DFT results

Compound & Symmetry & Functional & Remark & Result & observed \\
\hline
LiVCl4 & C2/m & r²SCAN+rVV10 & without scattering by spins & lattice thermal conductivity along the a axis at 300 K from the Boltzmann transport equation with r2SCAN 1.19 W/(m K); lattice thermal conductivity along the b axis at 300 K (BTE, r2SCAN) 6.01 W/(m K); r2SCAN BTE lattice thermal conductivity along c at 300 K 2.24 W/(m K); direction-averaged phonon thermal conductivity of the isotopically pure crystal at 300 K from the Boltzmann transport equation with r2SCAN 3.07 W/(m K); LTC in the direction of easiest heat flow at 300 K from the phonon Boltzmann equation at the r2SCAN level 6.01 W/(m K) & - \\
InAu$_{3}$O$_{6}$ & R$\bar{3}$ & DFT (r2SCAN) & - & lattice thermal conductivity along the a axis at 300 K from the Boltzmann transport equation with r2SCAN 9.92 W/(m K); lattice thermal conductivity along the b axis at 300 K (BTE, r2SCAN) 9.92 W/(m K); r2SCAN BTE lattice thermal conductivity along c at 300 K 28.57 W/(m K); phonon mean free path at 50% cumulative lattice thermal conductivity at 300 K (BTE, r2SCAN) 66.8 nm; direction-averaged phonon thermal conductivity of the isotopically pure crystal at 300 K from the Boltzmann transport equation with r2SCAN 16.15 W/(m K); τ$_{4ph}$⁻¹/τ$_{tot}$⁻¹ for heat-carrying modes (r2SCAN-BTE, T = 300 K) 9.0 % & - \\
1T-HfSe2 & P-3m1 & r²SCAN+D4 & - & lattice thermal conductivity along the a axis at 300 K from the Boltzmann transport equation with r2SCAN 11.47 W/(m K); lattice thermal conductivity along the b axis at 300 K (BTE, r2SCAN) 11.47 W/(m K); r2SCAN BTE lattice thermal conductivity along c at 300 K 1.53 W/(m K); τ$_{4ph}$⁻¹/τ$_{tot}$⁻¹ for heat-carrying modes (r2SCAN-BTE, T = 300 K) 6.5 %; phonon mean free path at 50% cumulative lattice thermal conductivity at 300 K (BTE, r2SCAN) 70.1 nm; direction-averaged phonon thermal conductivity of the isotopically pure crystal at 300 K from the Boltzmann transport equation with r2SCAN 8.22 W/(m K) & - \\
SnPbO$_{3}$ & R$\bar{3}$ & r²SCAN+rVV10 & - & lattice thermal conductivity along the a axis at 300 K from the Boltzmann transport equation with r2SCAN 11.88 W/(m K); lattice thermal conductivity along the b axis at 300 K (BTE, r2SCAN) 11.88 W/(m K); r2SCAN BTE lattice thermal conductivity along c at 300 K 1.87 W/(m K); phonon mean free path at 50% cumulative lattice thermal conductivity at 300 K (BTE, r2SCAN) 62.7 nm; direction-averaged phonon thermal conductivity of the isotopically pure crystal at 300 K from the Boltzmann transport equation with r2SCAN 8.60 W/(m K); τ$_{4ph}$⁻¹/τ$_{tot}$⁻¹ for heat-carrying modes (r2SCAN-BTE, T = 300 K) 4.5 % & - \\
wurtzite-stannite Cu2ZnGeS4 & Pmn21 & DFT (r2SCAN) & - & lattice thermal conductivity along the a axis at 300 K from the Boltzmann transport equation with r2SCAN 9.01 W/(m K); lattice thermal conductivity along the b axis at 300 K (BTE, r2SCAN) 7.67 W/(m K); r2SCAN BTE lattice thermal conductivity along c at 300 K 9.27 W/(m K); phonon mean free path at 50% cumulative lattice thermal conductivity at 300 K (BTE, r2SCAN) 177.3 nm; direction-averaged phonon thermal conductivity of the isotopically pure crystal at 300 K from the Boltzmann transport equation with r2SCAN 8.74 W/(m K); τ$_{4ph}$⁻¹/τ$_{tot}$⁻¹ for heat-carrying modes (r2SCAN-BTE, T = 300 K) 13.0 % & - \\
Pb$_{4}$Rb$_{2}$O$_{7}$ & P$\bar{1}$ & DFT (r2SCAN) & - & lattice thermal conductivity along the a axis at 300 K from the Boltzmann transport equation with r2SCAN 3.00 W/(m K); lattice thermal conductivity along the b axis at 300 K (BTE, r2SCAN) 1.04 W/(m K); r2SCAN BTE lattice thermal conductivity along c at 300 K 1.07 W/(m K); phonon mean free path at 50% cumulative lattice thermal conductivity at 300 K (BTE, r2SCAN) 24.3 nm; direction-averaged phonon thermal conductivity of the isotopically pure crystal at 300 K from the Boltzmann transport equation with r2SCAN 1.68 W/(m K); τ$_{4ph}$⁻¹/τ$_{tot}$⁻¹ for heat-carrying modes (r2SCAN-BTE, T = 300 K) 8.7 % & - \\
Al4SiC4 & P63mc & r²SCAN+rVV10 & - & lattice thermal conductivity along the a axis at 300 K from the Boltzmann transport equation with r2SCAN 33.41 W/(m K); lattice thermal conductivity along the b axis at 300 K (BTE, r2SCAN) 33.41 W/(m K); r2SCAN BTE lattice thermal conductivity along c at 300 K 20.71 W/(m K); phonon mean free path at 50% cumulative lattice thermal conductivity at 300 K (BTE, r2SCAN) 48.4 nm; direction-averaged phonon thermal conductivity of the isotopically pure crystal at 300 K from the Boltzmann transport equation with r2SCAN 29.43 W/(m K); τ$_{4ph}$⁻¹/τ$_{tot}$⁻¹ for heat-carrying modes (r2SCAN-BTE, T = 300 K) 3.6 % & - \\
TaInBa$_{2}$O$_{6}$ & Fm$\bar{3}$m & DFT (r2SCAN) & - & lattice thermal conductivity along the a axis at 300 K from the Boltzmann transport equation with r2SCAN 6.63 W/(m K); lattice thermal conductivity along the b axis at 300 K (BTE, r2SCAN) 6.63 W/(m K); r2SCAN BTE lattice thermal conductivity along c at 300 K 6.63 W/(m K); phonon mean free path at 50% cumulative lattice thermal conductivity at 300 K (BTE, r2SCAN) 14.7 nm; direction-averaged phonon thermal conductivity of the isotopically pure crystal at 300 K from the Boltzmann transport equation with r2SCAN 6.66 W/(m K); τ$_{4ph}$⁻¹/τ$_{tot}$⁻¹ for heat-carrying modes (r2SCAN-BTE, T = 300 K) 14.4 % & - \\
MgAg$_{2}$SiTeS$_{3}$ & Cm & DFT (r2SCAN) & - & lattice thermal conductivity along the a axis at 300 K from the Boltzmann transport equation with r2SCAN 0.63 W/(m K); lattice thermal conductivity along the b axis at 300 K (BTE, r2SCAN) 1.13 W/(m K); r2SCAN BTE lattice thermal conductivity along c at 300 K 0.56 W/(m K); phonon mean free path at 50% cumulative lattice thermal conductivity at 300 K (BTE, r2SCAN) 3.7 nm; direction-averaged phonon thermal conductivity of the isotopically pure crystal at 300 K from the Boltzmann transport equation with r2SCAN 0.77 W/(m K); Γ$_{4ph}$/Γ$_{total}$ of heat-carrying phonons (r2SCAN, 300 K) 31.9 % & - \\
HgLi$_{2}$SiO$_{4}$ & I$\bar{4}$2m & DFT (r2SCAN) & - & lattice thermal conductivity along the a axis at 300 K from the Boltzmann transport equation with r2SCAN 4.77 W/(m K); lattice thermal conductivity along the b axis at 300 K (BTE, r2SCAN) 4.77 W/(m K); r2SCAN BTE lattice thermal conductivity along c at 300 K 3.08 W/(m K); phonon mean free path at 50% cumulative lattice thermal conductivity at 300 K (BTE, r2SCAN) 7.6 nm; direction-averaged phonon thermal conductivity of the isotopically pure crystal at 300 K from the Boltzmann transport equation with r2SCAN 4.24 W/(m K); τ$_{4ph}$⁻¹/τ$_{tot}$⁻¹ for heat-carrying modes (r2SCAN-BTE, T = 300 K) 17.9 % & - \\
Al$_{3}$CuAs$_{2}$Se$_{2}$ & P$\bar{4}$m2 & DFT (r2SCAN) & - & lattice thermal conductivity along the a axis at 300 K from the Boltzmann transport equation with r2SCAN 12.36 W/(m K); lattice thermal conductivity along the b axis at 300 K (BTE, r2SCAN) 12.36 W/(m K); r2SCAN BTE lattice thermal conductivity along c at 300 K 5.91 W/(m K); phonon mean free path at 50% cumulative lattice thermal conductivity at 300 K (BTE, r2SCAN) 91.3 nm; direction-averaged phonon thermal conductivity of the isotopically pure crystal at 300 K from the Boltzmann transport equation with r2SCAN 10.36 W/(m K); τ$_{4ph}$⁻¹/τ$_{tot}$⁻¹ for heat-carrying modes (r2SCAN-BTE, T = 300 K) 15.8 % & - \\
rock-salt SrO & Fm-3m & DFT (r2SCAN) & - & lattice thermal conductivity along the a axis at 300 K from the Boltzmann transport equation with r2SCAN 13.44 W/(m K); lattice thermal conductivity along the b axis at 300 K (BTE, r2SCAN) 13.44 W/(m K); r2SCAN BTE lattice thermal conductivity along c at 300 K 13.44 W/(m K); phonon mean free path at 50% cumulative lattice thermal conductivity at 300 K (BTE, r2SCAN) 101.2 nm; direction-averaged phonon thermal conductivity of the isotopically pure crystal at 300 K from the Boltzmann transport equation with r2SCAN 13.49 W/(m K); τ$_{4ph}$⁻¹/τ$_{tot}$⁻¹ for heat-carrying modes (r2SCAN-BTE, T = 300 K) 11.7 % & thermal conductivity = 10 W/(m K) (300 K), thermal conductivity = 10 W/(m K) (ceramic, 298 K) \\